Simulation summary

When SrSc2TiO6 in P-3m1 is calculated with PBEsol, the theoretical band gap is 1.8 eV.

We ran r2SCAN on potassium dimesoperiodate (K4I2O9) in P6_3/mmc and found that its nearest neighbours (I–O) is 1.80 Å and its nearest neighbours (K–O) is 2.57 Å.

When Ag2CuPdF6 in P2_1/c is calculated with r2SCAN, the net moment is 0.0 μB per atom.

When Sr2CoTaO6 in Fm-3m (at 300 K) is calculated with r2SCAN+U, the median free path (heat carriers) is 7.3 nm, the median speed (heat carriers) is 3.5 km/s and the median lifetime (heat carriers) is 2.1 ps.

When p-type carriers in strontium monofluorophosphate (SrPO3F) in P2_1/c is calculated with HSE06 + SOC (remark: The holes are so heavy that they may hop rather than move in bands, which the calculation assumes), the highest power factor over relaxation time (300 K) is 9.5 ×10¹⁰ W/(m K² s), the highest power factor over relaxation time (600 K) is 12 ×10¹⁰ W/(m K² s) and the highest power factor over relaxation time (900 K) is 12 ×10¹⁰ W/(m K² s).

When BaCaMgSb2 in Cmc2_1 (at 600 K) is calculated with r2SCAN+rVV10, the lattice thermal conductivity (a) is 1.3 W/(m K), the lattice thermal conductivity (b) is 1.0 W/(m K) and the lattice thermal conductivity (c) is 0.82 W/(m K).

In the lab, ZnMn2O4 (hetaerolite, I41/amd) shows a refractive index of 2.35 (at 589 nm, in the basal plane). When zinc manganese oxide (ZnMn2O4) in I4_1/a is calculated with r2SCAN+U shifted to the HSE06 gap, the refractive index at long wavelengths is 2.19, the electronic permittivity is 4.79, the refractive index at 589 nm is 2.33, the birefringence at long wavelengths is 0.222, the birefringence at 589 nm is 0.251 and the onset of direct absorption at 1 per μm is 2.60 eV.

Experimentally, GaN (P63mc) has a volume of 11.52 Å³/atom (diffraction). When B1 gallium mononitride is calculated with HSE06+D3, the volume is 9 Å³ per atom.

We ran PBEsol on ZrNbN in P4/nmm and found that its volume is 14 Å³ per atom.

We ran r2SCAN+rVV10 on Tl2HgCl4 in Pbam and found that its volume is 29 Å³ per atom.

We ran r2SCAN on BaLa5Zn6 in Cmmm and found that its states at the Fermi level per eV per atom of its element (Ba 5d) is 0.97, its states at the Fermi level per eV per atom of its element (La 5d) is 1.36, its states at the Fermi level per eV per atom of its element (La 4f) is 0.14 and its states at the Fermi level per eV per atom of its element (Zn 3d) is 0.016.

When La4Si2O7Se3 in I4_1/amd is calculated with r2SCAN, the distance to the next valence band is 0.11 eV.